Compound & Symmetry & Case & Functional & Result & expt. \\
\hline
AlN & P42/mnm & Si on Al's site, in the growth that favours it most & r2SCAN with HSE06 band edges & defect formation energy E^f for a mid-gap Fermi level -0.34 eV & - \\
silicon-V & - & started as Cmcm & HSE12 & average volume per atom 15 Å³/atom & Si (Fd-3m): volume 20.02 Å³/atom (diffraction) \\